compound	symmetry	system	theory	mean atomic volume [Å³/atom]	lab value
ZrSe3 (zirconium triselenide)	P21/m, No. 11	-	HSE06+D3(BJ)	22.4	volume 23.89 Å³/atom (diffraction)
HfZr2Cu3Al3	Amm2	-	DFT (r2SCAN)	16.4	-
In3Hf4	P6/mmm, No. 191	-	DFT (r2SCAN)	21.5	-
Cu2LuO4	I41/a, No. 88	[001] axis strained uniaxially by +2%	DFT (PBEsol)	10.5	-
ZnIr3	Pmmm, No. 47	-	vdW-DF-cx	14.0	-
Ni3AgCu4In4	P3m1	-	DFT (PBEsol)	14.6	-
WYAs3	P21/m, No. 11	-1.5% isotropic strain within the (001) plane	WC	28.8	-
V3NbAl2N2	P3m1	-3% biaxial strain in the (11-20) plane	PET-OMat-S (machine-learned potential)	12.1	-
LaSrPSe	R3m, No. 160	+1.6% isotropic strain within the (0001) plane	DFT (PBEsol)	28.9	-
Sn2Pd3Sb	Cmcm, No. 63	-	r2SCAN+rVV10	20.0	-
Zn2Mg2S3Se	Pmm2	-	DFT-LDA	21.4	-
ordered Ge1.5Si0.5C	Cm, No. 8	at 2.5 gigapascals	DFT (r2SCAN)	14.5	-